Calculated properties

With r2SCAN meta-GGA, we obtain for Cr9FeB6 in I4/m a modulus of rigidity (G) of 199 GPa, an E of 467 GPa, a negative ratio of transverse to axial strain of 0.17, a volumetric mass density of 6.71 g/cm^3, a bulk modulus B of 239 GPa and a universal elastic anisotropy (A_U) of 0.09.
Calculations on the GeBi2Te4/Bi2Te2Se vdW heterojunction with r2SCAN+rVV10 yield a binding energy E_b of 14.52 meV Å⁻² and a vertical distance between the layers of 3.588 Å.
With r2SCAN+rVV10 with HSE06 band edges, we obtain for Fm-3m Au(111) on P63mc PbI2(0001) [4H polytype] (remark: this method failed a lab check: a barrier's change between two metals on one substrate) an electron Schottky barrier of 0.0708 eV and a hole Schottky barrier of 2.13 eV.
Calculations on K2S3 in Cmc21 with r2SCAN and r2SCAN+rVV10 yield an electronic dielectric constant of 3.87, an ε_0 − ε_∞ of 2.72, a refractive index of 1.97, a birefringence of 0.400, a sub-gap reflectivity R of 0.106 and an electronic polarizability α_e of 15.4 Å³ per formula unit.
With r2SCAN meta-GGA, we obtain for Zr3Ni2Si4 in C2/m a lightness in the CIE L*a*b* color space of 76, a CIELAB red-green coordinate a* of 1, a colour coordinate b* of 4 and a colour coordinate C* (CIELAB) of 4.
Calculations on WMo3N6 in P-31m with r2SCAN meta-GGA yield a heat of formation of -0.14 eV/atom.
Calculations on ordered Ba0.5Ca0.5As in P-6m2 with r2SCAN+rVV10 yield a vibrational free energy F_vib at T = 50 K of 24 meV per atom, a vibrational free energy F_vib at T = 100 K of 18 meV per atom, a vibrational free energy F_vib at T = 200 K of -6 meV per atom, a vibrational free energy F_vib at T = 298 K of -41 meV per atom, a vibrational free energy F_vib at T = 600 K of -193 meV per atom and a vibrational free energy F_vib at T = 1000 K of -455 meV per atom.
Calculations on GaAl3N3As in Cm with r2SCAN meta-GGA yield a length of lattice vector a of 12.33 Å, a b-axis length of 3.327 Å, a length of lattice vector c of 5.819 Å, a volumetric mass density of 4.172 g/cm^3, a nearest-neighbor distance averaged over all atoms of 1.971 Å and a lattice parameter β (conventional cell) of 116.8 °.
With r2SCAN meta-GGA, we obtain for Ba2Au3ZnGa4 in P-4m2 an imaginary part of the interband dielectric function at 3 eV of 7.1 and an imaginary part of the interband dielectric function at 5 eV of 5.8.
Calculations on Ruddlesden-Popper K3Ni2F7 with r2SCAN+U yield a volume of 14.1 Å3/atom.
Calculations on PbSb2O6 in P-31m with HSE06 hybrid DFT yield a computed VBM–CBM gap of 3.34 eV. Experiment gives it an optical gap of 3.54 eV (taking the edge as indirect, at an unstated temperature, by diffuse reflectance, on a powder).
With r2SCAN+rVV10, we obtain for Cs2(N3)Cl in P4/mbm a volume of 25.2 Å3/atom.
With r2SCAN meta-GGA, we obtain for SrAcGa3 in Cmcm an imaginary part of the interband dielectric function at 3 eV of 14 and an imaginary part of the interband dielectric function at 5 eV of 6.4.
Calculations on the (111) surface of Ti2MoIr in Fm-3m with r2SCAN meta-GGA yield a work function of 3.65 eV.
Calculations on Hf2Fe5SiB2 in P4/mbm with r2SCAN meta-GGA yield a net magnetization of 0.25 Bohr magnetons per atom.
Calculations on RbAuH2 in R-3m with PBEsol+D3 (remark: doubtful: it relaxed to a cell whose proportions differ from the given one's by over 8%) yield a computed lowest direct band-gap energy E_dir of 3.335 eV.